Computed values

La4ScZn5 (space group P4/mmm) was studied in DFT (r2SCAN), where its field gradient Vzz (Sc) equals 2.15 ×10²¹ V/m², its field gradient's asymmetry (Sc) equals 0.00, its quadrupole coupling size (Sc) equals 11.4 MHz and its highest NQR line (Sc) equals 2.45 MHz. In2Se (space group Pnnm) was studied in r2SCAN+rVV10, where its electrons per atom (filled shells, In 5s) equals 1.4, its band centre from the Fermi level (filled shells, In 5s) equals -4.70 eV, its electrons per atom (filled shells, In 5p) equals 1.5, its electrons per atom (filled shells, Se 4p) equals 4.5 and its band centre from the Fermi level (filled shells, Se 4p) equals -3.61 eV. Within MS1, a neutral N vacancy defect in hexagonal MgHf4InN2 (space group P-6m2) (cell size N_atoms = 32) is found to have a density of states within about 0.4 eV of the Fermi level of 0.501 states/eV per atom. Within DFT (r2SCAN), Zr4Cu3Au (space group Pmm2) is found to have a plasma frequency of 2.87 eV, a rms Fermi velocity of 2.52 ×10⁵ m/s, a resistivity times mean free path of 16.3 ×10⁻¹⁶ Ω m², a lowest plasma frequency of 2.52 eV, a highest plasma frequency of 3.06 eV and a resistivity times mean free path along best axis of 13.3 ×10⁻¹⁶ Ω m². Within DFT (r2SCAN), monoclinic RbV3O8 (space group P21/m) is found to have an electron density of states mass of 4.8 m_e, an effective density of conduction states at 300 K of 2.6e+20 per cm³, a distance to the next conduction band of 0.32 eV, a hole mass of 8.5 m_e, a hole density of states mass of 8.2 m_e and an effective density of valence states at 300 K of 5.8e+20 per cm³. A Co substitutional on Cu in hexagonal CaCuP (space group P63/mmc) was studied in r2SCAN with HSE06 band edges (remark: further charges may be stable), where its unpaired electrons (charge -1) equals 1. tetragonal Ti4Ru5Ge (space group P4/mmm) was studied in DFT (r2SCAN), where its permittivity at 633 nm (ε1) equals 24 and its permittivity at 633 nm (ε2) equals 34. Within DFT (r2SCAN), tetragonal NbNi12Ge3 (space group P4/mmm) is found to have a states at the Fermi level per eV per atom of its element (Nb 4d) of 0.13, a states at the Fermi level per eV per atom of its element (Ni 3d) of 0.23, a states at the Fermi level per eV per atom of its element (Ge 4s) of 0.003 and a states at the Fermi level per eV per atom of its element (Ge 4p) of 0.18. rhombohedral BiCd2SbO6 (space group R3) was studied in DFT (r2SCAN), where its vibrational free energy (50 K) equals 54 meV/atom, its vibrational free energy (100 K) equals 51 meV/atom, its vibrational free energy (200 K) equals 38 meV/atom, its vibrational free energy (298 K) equals 16 meV/atom, its vibrational free energy (600 K) equals -89 meV/atom and its vibrational free energy (1000 K) equals -285 meV/atom. Within DFT (r2SCAN), the (001) surface of Pt5Si4 (space group P21/m) is found to have a surface energy of 1.45 J/m². Within PET-OMat-S (machine-learned potential), Nb substituting for Si (site 1 of 2) in 4H-SiC (space group P63mc) (1 in 16) is found to have a substitution energy of 2.62 eV. half-Heusler ZrNiSb was studied in DFT (r2SCAN), where its theoretical band gap with spin-orbit coupling equals 0.00 eV. In experiments on BaCuTeF (P4/nmm), the band gap is 2.3 eV (P4/nmm, 298 K, bulk). Within hybrid DFT (HSE06), tetragonal BaCuTeF (space group P4/nmm) is found to have a theoretical least direct gap of 1.89 eV. In experiments on PrFe4P12 (Im-3), a = 7.815 Å (X-ray diffraction). filled skutterudite PrFe4P12 was studied in vdW-DF2, where its lattice constant a equals 8.084 Å. HgNpGeI6 (space group P312) was studied in r2SCAN+rVV10, where its mean Bader charge (Hg) equals 0.04 e, its mean Bader charge (Np) equals 1.87 e, its mean Bader charge (Ge) equals 0.76 e and its mean Bader charge (I) equals -0.45 e. Within DFT (PBEsol), orthorhombic CaTi2O4 (space group Cmcm) is found to have a density of states within about 0.4 eV of the Fermi level of 0.419 states/eV per atom.